Computed values

* BaMg5Au3 [Cmcm]: r2SCAN electric field gradient V_zz at Ba -3.44 ×10²¹ V/m², Ba quadrupolar coupling constant C_Q (absolute value) 19.6 MHz, max. NQR freq. (Ba) 9.85 MHz
* WCrSi4 [C2/m]: r2SCAN elastic constant C46 8.2 GPa
* C14H12B2O4 [P21/c]: r2SCAN+rVV10 mean C Bader volume 11.5 Å3, mean H Bader volume 4.7 Å3, mean B Bader volume 2.1 Å3, mean O Bader volume 17.9 Å3
* SrCr2(SeO3)4 [P2/m]: r2SCAN+U magnetic moment 0.00 μB/atom
* PtGeS3 [C2/m], negative charge carriers (e⁻): r2SCAN with spin–orbit coupling 900 K Seebeck coefficient when doped to 1e+18 carriers per cubic centimeter -540 μV/K, 900 K Seebeck coefficient when doped to 1e+19 carriers per cubic centimeter -346 μV/K, 900 K Seebeck coefficient when doped to 1e+20 carriers per cubic centimeter -181 μV/K, 900 K Seebeck coefficient when doped to 1e+21 carriers per cubic centimeter -116 μV/K
* MgPt4 [I4/m]: r2SCAN Pt atomic magnetic moment μ(Pt) 0.12 μB
* Ge3Si2C [I-4m2], (100) surface, 5.5 Å film, hydrogen-capped: LDA calculated bandgap 0.45 eV
* LiNbO3-type lithium metatantalate, As at an interstitial site: r2SCAN with HSE06 band edges E_ZPL (hole capture, initial charge +4) 2.92 eV, lattice relaxation energy for hole capture by the +4 charge state 1.37 eV, peak photon energy emitted if hole capture by the +4 charge state is radiative 1.55 eV, PL band width W(300 K) for hole capture by the +4 state 0.80 eV
* AuGaTe2 [P1], +0.5% biaxial strain in the (001) plane: r2SCAN+D3(BJ) lowest ω_opt(Γ) (< 0 if imaginary) 27.51 1/cm
* Na2LiBe2H7 [P-421m]: r2SCAN shifted to the HSE06 gap index of refraction at 589 nm for light polarized perpendicular to the c-axis 1.68, refractive index at 589 nm for light polarized along c 1.66
* ScAlTa2O8 [Imm2]: HSE06 calculated bandgap 4.46 eV
* Au6ZnBi [P4/mmm]: r2SCAN Bi quadrupolar coupling constant C_Q (absolute value) 231 MHz, max. NQR freq. (Bi) 38.5 MHz
* MnRh2Ga(110) slab [Fm-3m], 4.2 Å film: PBEsol+DMFT calculated bandgap 0.00 eV
* BaBiO2Cl [Cmcm], hole-type charge carriers: HSE06 with spin–orbit coupling 300 K Seebeck coefficient when doped to 1e+18 carriers per cubic centimeter 675 μV/K, 300 K Seebeck coefficient when doped to 1e+19 carriers per cubic centimeter 477 μV/K, 300 K Seebeck coefficient when doped to 1e+20 carriers per cubic centimeter 278 μV/K, 300 K Seebeck coefficient when doped to 1e+21 carriers per cubic centimeter 85 μV/K
* ordered In0.5Ga0.5P [P3m1], +1.5% biaxial strain in the (0001) plane, other dimensions held: r2SCAN CBM effective mass 0.11 m_0 [lab value: In0.5Ga0.5P (alloy, F-43m): electron mass = 0.092 m_e (film, optically detected cyclotron resonance)]
* Ba6H8S [R-3]: r2SCAN S quadrupolar coupling constant C_Q (absolute value) 2.06 MHz, max. NQR freq. (S) 1.03 MHz
* sodium triborate [P21/c]: AM05 calculated bandgap 5.42 eV
* ordered K1.5Li0.5Se [Ibam]: HSE06 calculated bandgap 2.96 eV
* NbVO4 [C2]: r2SCAN+U calculated change in the smallest direct energy gap per unit volumetric strain 1.16 eV, d ln M/d ln V 0.22, incompressibility K 165 GPa
* Y2NiPd3Ge4 [P-4m2]: r2SCAN cell volume per atom 17.8 Å³ per atom
* Co5Pt2PdNi2 [P4/mmm]: r2SCAN (remark: doubtful: it includes the strain energy of another functional's geometry) formation enthalpy 0.00 eV per atom
* NH4NaPO3F·H2O [Pc]: r2SCAN+rVV10 avg. on-site spring constant k of Na 63 N/m, avg. on-site spring constant k of P 1058 N/m, avg. on-site spring constant k of O 399 N/m, avg. on-site spring constant k of N 999 N/m, avg. on-site spring constant k of H 258 N/m, avg. on-site spring constant k of F 190 N/m
* ZnInAl [P21/m]: r2SCAN Bader partial charge averaged over Zn sites -0.67 e, Bader partial charge averaged over In sites -0.06 e, Bader partial charge averaged over Al sites 0.73 e
* Ag2AuIn [I4/mmm]: r2SCAN real part of the relative permittivity at 633 nm -22, ε_2 at 633 nm 16
* Cr7Ir [P4/mmm]: r2SCAN (remark: doubtful) cell volume per atom 13.3 Å³ per atom
* VRh2Pt3 [Fddd]: r2SCAN V atomic magnetic moment μ(V) 1.15 μB, Rh atomic magnetic moment μ(Rh) -0.29 μB
* Cu2GaFeO4 [P-6m2], +2.25% shear strain between [1-100] and [0001]: PBEsol+DMFT largest screened d-shell local moment in the paramagnetic phase 4.732 μB, maximum instantaneous local moment of a d shell 4.757 μB
* YGaTe3 [Ama2]: r2SCAN+rVV10 (remark: elastically unstable) elastic constant C44 -6.1 GPa, elastic constant C55 17.8 GPa, elastic constant C66 11.0 GPa
* YPdAs [P-62m]: r2SCAN product of resistivity and electron mean free path along the least favourable axis 174 ×10⁻¹⁶ Ω m²
* HfTi2S [Cmcm]: r2SCAN formation enthalpy -0.93 eV per atom
* Ra2SrPoO6 [R-3]: HSE06 calculated direct band gap 3.44 eV, calculated E_g (with SOC) 3.38 eV, calculated E_g^dir (with SOC) 3.48 eV
* NaInSnO4 [Pmc21]: r2SCAN+rVV10 formation enthalpy -1.96 eV per atom